Calculated properties

* hexagonal CaAgP (0001) deposited on wurtzite-stannite Cu2ZnSiS4 (010): r2SCAN+rVV10 work of separation 0.64 J/m², shortest distance across 2.22 Å, interface dipole -0.63 eV
* BeCdTe2 (Pna21, no. 33), Li at an interstitial site: r2SCAN+rVV10 (remark: may include the filling of a band) binding energy of one added Li atom -0.75 eV, voltage for one added Li atom -0.75 V
* hexagonal close-packed barium(10-10) slab, 15.0 Å slab: HSE06 calculated band gap 0.0 eV; vs experiment: bulk Ba (phase not stated): band gap = 0 eV (metallic, no gap)
* glassy Te-Se-Ge (25.5 at.% Se and 25 at.% Ge, balance Te): a learned potential density 4.893 g/cm³, number density 29.043 atoms/nm³, mean coordination 2.581
* HP2-SiS2 (P21/c), B on Si's site, site 4e at 0.06 0.14 0.34: r2SCAN with HSE06 band edges (remark: further charges may be stable) zero phonon line (electron capture at charge 0) 2.70 eV, relaxation energy (electron capture at charge 0) 0.50 eV, mean phonon energy (electron capture at charge 0) 50 meV, lower bound on the Huang Rhys factor (electron capture at charge 0) 9.9, classical barrier to nonradiative capture (electron capture at charge 0) 2.44 eV, emission peak if radiative (electron capture at charge 0) 2.21 eV
* HfMgN2 (R-3m, no. 166), at p = 10 GPa: r2SCAN lowest optical phonon at the zone centre (negative if imaginary) 184.3 cm⁻¹
* sinoite (disilicon dinitride oxide), pair made of H at an interstitial site and a N vacancy: r2SCAN (remark: v_N–H_i(0) can rearrange into a lower defect; v_N–H_i can rearrange into a lower defect) metastable transition level above valence band (+1/0) 0.53 eV, metastable transition level above valence band (0/-1) 4.73 eV
* cubic TiN (100) deposited on cubic MgSe (100): r2SCAN+rVV10 (remark: this method failed a lab check: work of separation) work of separation 0.583 J/m²
* Ca2BiO6As (Cmc21, no. 36): r2SCAN powder d 0.56 pm/V, largest d with pump and harmonic polarised alike 0.84 pm/V, Miller ratio 0.034 pm/V
* C13H14Cl2N2Zn (P21/m), (001) surface, ending in 2 H over 2 H and H2Cl: r2SCAN+rVV10 filled surface states above valence top 0.31 eV, tensile surface stress averaged over directions 0.1 N/m
* indium monotelluride (InTe) (P-6m2, no. 187): HSE06 calculated band gap 1.0 eV; vs experiment: InTe (I4/mcm): band gap = 0.22 eV (polycrystal, optical absorption)
* YRbP2O7 (P21/c, no. 14): r2SCAN mean Bader basin volume (Rb) 27.7 Å³, mean Bader basin volume (Y) 12.5 Å³, mean Bader basin volume (P) 2.8 Å³, mean Bader basin volume (O) 17.7 Å³